First-principles data

At the r2SCAN shifted to the HSE06 gap level, Cu2MgO4 (No. 57) shows a calculated absorption onset energy minus bandgap of 0.18 eV, an optical absorption edge at 10 μm⁻¹ (direct transitions only) of 2.39 eV, a direct-transition absorption coefficient α(589 nm) of 0.93 per μm and a photovoltaic efficiency limit of a 0.5 μm film from direct optical transitions of 18.6 %.
According to r2SCAN+U+rVV10, Cl17PW6 (No. 5) has an elastic stiffness C11 of 30.1 GPa, an elastic stiffness C12 of 8.7 GPa, an elastic stiffness C13 of 7.5 GPa, an elastic stiffness C22 of 30.5 GPa, an elastic stiffness C23 of 11.1 GPa and an elastic stiffness C33 of 34.3 GPa.
At the r²SCAN level, Ba2O7SrZr2 (No. 139) (remark: has imaginary modes; without LO-TO splitting) shows a highest Γ-point phonon frequency of 724 cm-1.
At the r²SCAN level, Sn2GeTe3 (C2/c) shows a ΔHf of -0.16 eV/atom.
According to r²SCAN, Au2InMg4 (No. 166) has a Drude plasma energy ħΩ_p of 6.52 eV, a root-mean-square Fermi velocity of 10.1 ×10⁵ m/s, a figure of merit ρ0λ of 12.3 ×10⁻¹⁶ Ω m², a minimum unscreened plasma frequency of 5.73 eV, a maximum Drude plasma frequency of 6.89 eV and a product of resistivity and electron mean free path along the most favourable axis of 11.2 ×10⁻¹⁶ Ω m².
According to HSE, Na6P4W (No. 186) has an ε_inf of 5.56, an optical index n of 2.36, a n_max − n_min of 0.126, an optical reflectivity at photon energies below Eg of 0.163 and an electronic part of the polarisability (αel) of 37.0 Å³ per formula unit.
At the EAM (force field) level, FePt3Pd3 (Cm) shows a Hill-averaged shear modulus GH of 65.52 GPa, an aggregate Young's modulus Y (VRH) of 180.8 GPa, a Poisson's ratio (Hill) of 0.379, a longitudinal sound velocity vl (polycrystalline) of 4.587 km s⁻¹, a polycrystalline shear wave velocity of 2.022 km s⁻¹ and a ΘD (elastic) of 280.5 K.
According to r²SCAN, AlAsNi (No. 216) has a DOS at EF of 0.21 per eV per atom.
According to r2SCAN+D3(BJ), La2Mg2NSb2 (No. 139) has a ΔHf of -1.20 eV/atom.
According to PET-OMat-S (machine-learned potential), In2Al3N4Sb (Imm2) has a minimum optical phonon frequency ω_min at the Γ point (imaginary modes negative) of 71.83 cm-1.
At the r²SCAN level, Ag2SSe3Y2 (No. 8) shows an electron DOS mass mde of 0.43 m_0, an effective density of states for electrons at T = 300 K of 7.1e+18 cm^-3, a gap to the next-higher conduction band of 0.28 eV, a hole mass of 0.60 m_0, a m*_DOS,h of 0.58 m_0 and a hole effective density of states (Nv) at 300 K of 1.1e+19 cm^-3.
In experiments on MgO (Fm-3m), the volume is 9.35 Å³/atom (300 K, diffraction). At the vdW-DF3-opt2 level, rock salt MgO shows an atomic volume of 9.4 Å³/atom.
According to r²SCAN, Ga2Pd4ScY (No. 187) has a mean Bader charge on yttrium atoms of 1.77 e, a mean Bader charge on scandium atoms of 1.67 e, a mean Bader charge on palladium atoms of -0.99 e and a mean Bader charge on gallium atoms of 0.26 e.
At the GGA-PBEsol level, AgAlS2 (R-3m) shows a me* of 0.39 m_0.
At the r2SCAN shifted to the HSE06 gap level, CaCu2O8V2 (No. 14) shows an optical absorption edge at 1 μm⁻¹ (direct transitions only) of 3.49 eV, a calculated absorption onset energy minus bandgap of 0.03 eV, an optical absorption edge at 10 μm⁻¹ (direct transitions only) of 3.54 eV, a direct-transition absorption coefficient α(589 nm) of 0.00 per μm and a photovoltaic efficiency limit of a 0.5 μm film from direct optical transitions of 1.3 %.
At the r2SCAN+rVV10 with HSE06 band edges level, the Ni(111)–wolframite-type ZnWO4(010) interface shows a barrier height ΦBn of 0.630 eV.
According to r2SCAN+rVV10, La(111) on MoO2(100) (tugarinovite structure) (remark: this method failed its lab check) has a separation work of 2.68 J m⁻², a work of adhesion (lesser of the work of separation and twice the metal surface energy) of 1.70 J m⁻² and a Young contact angle θY of 0 degrees.
At the GAM level, LiZr3 (Cmcm) shows a density of states within about 0.2 eV of the Fermi energy of 1.185 states/eV per atom.
Experimentally, GeS (Pnma) has a smallest direct gap of 1.6 eV (single crystal, room-temperature absorption). Experimentally, GeS (orthorhombic layered, Pnma) has a band gap of 1.69 eV (80 K, optical absorption). At the HSE level, GeS (No. 136) shows a calculated Eg^dir of 0.44 eV, a calculated SOC-corrected band gap of 0.43 eV and a calculated minimum direct band gap with spin-orbit coupling of 0.43 eV.
In experiments on OTi (Fm-3m), the volume is 9.11 Å³/atom (diffraction). At the r2SCAN+U level, OTi (No. 6) shows an atomic volume of 10.6 Å³/atom.
According to r²SCAN, Fr2O9Si4 (No. 2) has a shear modulus G of 16 GPa and an elastic modulus of 39 GPa.
According to HSE, S2SeY2 (No. 71) (+2.25% shear, axes [010] and [100]) has a calculated minimum direct band gap of 3.173 eV.
According to r²SCAN, LiO3RbZn2 (No. 136) has a Vzz(Rb) of -1.98 ×10²¹ V/m², an EFG asymmetry (Rb) of 0.33, a magnitude of the Rb quadrupole coupling constant of 6.39 MHz, a highest Rb NQR frequency of 3.25 MHz, a Vzz(Li) of -0.162 ×10²¹ V/m² and an EFG asymmetry (Li) of 0.55.
According to PBEsol+DMFT, the (0 1 0) surface of Nb2Se4V (No. 12) (5.2 Å thick layer) (remark: not the ground state) has a largest lasting magnetic moment of any d shell in the paramagnetic regime of 2.796 Bohr magnetons and a maximum short-time (τ = 0) d-shell moment of 2.988 Bohr magnetons.
At the r²SCAN level, Hf3Zn4Al2 (C2/m) shows a bare conduction-electron plasma energy Ep of 4.03 eV, a lowest principal unscreened plasma frequency of 3.28 eV, a position of the lowest plasmon resonance of 16.38 eV, a solar absorptance of an opaque sample of 48 %, a visible light transmission (VLT) through a 10 nm film of 28 % and a spectral width of the hyperbolic regime of 0.00 eV.
According to r2SCAN+rVV10, P63mc ZnO(10-10) on P-1 HfZrO4(101) [baddeleyite (-101)] has an ideal work of separation (W_sep) of 1.82 J m⁻², a minimum atom–atom distance between film and substrate of 2.00 Å and an interface dipole barrier of -0.42 eV.
At the HSE level, Au3Cr (No. 221) (-2% (001) biaxial strain) shows a net magnetic moment μ of 1.18 μB per atom.
At the r²SCAN level, AgInW2O8 (C2/c) shows a convex hull distance ΔE_hull of 0.0 meV per atom, an E_coh per atom of 5.64 eV/atom, a density of 7.96 g cm⁻³ and a SOC-corrected formation energy of -1.972 eV/atom.
At the r2SCAN + spin-orbit coupling level, ordered Cs0.8Rb0.2Cl (No. 71) shows a hole-band spin splitting of 0.00 meV, a valence-band spin-splitting constant of 0.00 eV Å, a SOC-induced conduction-band spin splitting of 0.00 meV and a spin-splitting parameter α of the conduction band of 0.00 eV Å.
At the r²SCAN level, Li2O4SiSr (No. 152) shows a mean Bader atomic volume of lithium of 3.0 Å3, a mean Bader atomic volume of strontium of 16.4 Å3, a mean Bader atomic volume of silicon of 2.8 Å3 and a mean Bader atomic volume of oxygen of 16.3 Å3.
At the SevenNet-l3i5 (machine-learned potential) level, Ni2SnZr2 (No. 65) shows a minimum optical phonon frequency ω_min at the Γ point (imaginary modes negative) of 65.86 cm-1.
According to r²SCAN, CdKNaO2 (No. 15) has a me* of 0.38 m_0.